First-principles data

Calculations on Nb2MoO6 (P2_1/c, no. 14) with r²SCAN yield a volume per atom of 11.6 Å³/atom. In the lab, WSnO4 (Pnna) shows a volume of 13.65 Å³/atom (diffraction). With HSE, we obtain for WSnO4 (Pnna) a volume per atom of 13.9 Å³/atom. With rev-vdW-DF2, we obtain for WN2H2 (P-3m1, no. 164) a volume per atom of 8.5 Å³/atom. With r²SCAN, we obtain for ScSeS (C2/m, no. 12) a volume per atom of 22.7 Å³/atom.